Calculated properties

compound, symmetry, case, theory, volume [Å^3/atom], experimental value
Sc2Ru5AlB2, P4/mbm, -, r2SCAN, 13, -
YAuSnTe3, P21/m, -, r2SCAN+rVV10, 30, -
In2Si, C2/m, -, PBEsol, 23, -
CsAg2PuBr6, P-1, -, r2SCAN+U, 38, -
Cu3AlS4, I-42m, -, r2SCAN, 18, -
Zn3CuS4, P-43m, +2% uniaxial strain along [111], PBEsol, 19, -
GaGe3Si4, Pmm2, -, r2SCAN, 21, -
Zr4Ta4SiGe3, Pm, -, HISS, 18, -
CaAs, P-62m, -, r2SCAN+rVV10, 26, volume = 26.39 Å³/atom (diffraction)
BaCuSn, P63/mmc, -, HSEsol+SOC, 30, -
Sr2ZnBiSb, Cmc21, -, r2SCAN+rVV10, 32, -
cubic ReO3, -, +1% uniaxial strain parallel to [111], r2SCAN+D3(BJ)-ATM, 13, unstrained ReO3 (Pm-3m): volume = 13.02 Å³/atom (diffraction)
MgCuAg14, Amm2, -, r2SCAN, 17, -
CdHg2S2Se, Cmc21, -, Stillinger-Weber (force field), 26, -
K2Ti4O9, C2/m, -, r2SCAN, 13, -
Gd3YCd12, P-6m2, -, PBEsol, 23, -
CBrN, Pmmn, at 1.5 GPa, HSE06+D3, 20, -
CuMnO3F, Imma, -, r2SCAN+U, 10, -
MgZn2Se3, Cc, -, r2SCAN+rVV10, 24, -
TiCl2Br2, P2/c, -, rev-vdW-DF2, 27, -
BaCaNi, P21/m, -, PBEsol, 33, -
Mo2AlB2, Pmmn, -, r2SCAN, 11, -
TbPd2Si, Pnma, -, r2SCAN, 18, -
LaY2SnC, P4/mmm, -, r2SCAN, 25, -